Crystal  Space group  Case  Theory  Calculated VBM–CBM gap [eV]  measured
orthorhombic inverse perovskite Sr3SiO  -  -  HSE06  0.84  optical gap = 0.84 eV (from a Tauc plot for a direct gap, at room temperature, by diffuse reflectance, on a pressed powder)
PdPtMg4Ge2  P-6m2  -  r²SCAN+SOC  0.00  -
Pu2SrRb3O9  Cm  -  r²SCAN  0.71  -
Au2Pt3  P-3m1  -  WC  0.00  -
Ba3GeO4  Pmn2_1  -  HSE06  3.59  -
ZnPtAuHf  F-43m  -  LDA  0.00  -
GeSnO4  C2  at 2.5 GPa  PBEsol+D3(BJ)  1.39  -
C6H4O2NCl  P-1  -  HSE06  4.45  -